Calculated properties

Calculations on Cs<sub>6</sub>PdPt<sub>2</sub> in Immm with PBE yield a calculated smallest valence-to-conduction band separation at the same k-point of 1.07 eV.
With HSE06, we obtain for AcCl<sub>2</sub>F in P6<sub>3</sub>/mmc a calculated smallest valence-to-conduction band separation at the same k-point of 6.23 eV.
With r2SCAN, we obtain for Fe<sub>5</sub>Li<sub>2</sub>S<sub>8</sub> in P1 a calculated smallest valence-to-conduction band separation at the same k-point of 0.57 eV.
Calculations on N<sub>2</sub>SeTh<sub>2</sub> in P6<sub>3</sub>/mmc with HSE06 yield a calculated smallest valence-to-conduction band separation at the same k-point of 2.44 eV and a density of 9.38 g cm⁻³. When N2SeTh2 (Ce2O2S type, P-3m1) is measured, the density is 9.43 g/cm³ (X-ray density, X-ray diffraction).
With r2SCAN+rVV10, we obtain for BrCl<sub>5</sub>Gd<sub>3</sub> in P-3m1 a calculated smallest valence-to-conduction band separation at the same k-point of 1.39 eV.
Calculations on copper metasilicate in Pmma with HSE06 yield a calculated smallest valence-to-conduction band separation at the same k-point of 4.76 eV. In the lab, CuSiO3 (dehydrated dioptase, R-3) shows a band gap of 3.52 eV (powder, 300 K, UV-VIS reflectance).
With HSE06, we obtain for niobium trisulfide in Pnma a calculated smallest valence-to-conduction band separation at the same k-point of 1.51 eV. As measured, NbS3 (type II, P21/m) has a band gap of 0.38 eV (Peierls (CDW) gap 2Δ, below the Peierls transition, resistivity).
With r2SCAN+rVV10, we obtain for Cs<sub>3</sub>O<sub>4</sub>Pt in I4/mmm a calculated smallest valence-to-conduction band separation at the same k-point of 0.90 eV.
With HSE06+D3, we obtain for BrClPt in P2<sub>1</sub>/c a calculated smallest valence-to-conduction band separation at the same k-point of 2.94 eV, a density of 7.12 g cm⁻³ and a formation energy ΔE<sub>cp</sub> relative to the most competing phases of 6 meV per atom.
With HSE06, we obtain for potassium metavanadate in Amm2 a calculated smallest valence-to-conduction band separation at the same k-point of 4.60 eV. In experiments on KVO3 (Pbcm), the band gap is 3.1 eV (powder, 295 K, diffuse reflectance).
With HSE06, we obtain for AgCl<sub>6</sub>K<sub>2</sub>Sb in Fm-3m a calculated smallest valence-to-conduction band separation at the same k-point of 3.24 eV.
Calculations on LaB3C3 in Pm-3n with r2SCAN yield a calculated smallest valence-to-conduction band separation at the same k-point of 1.72 eV.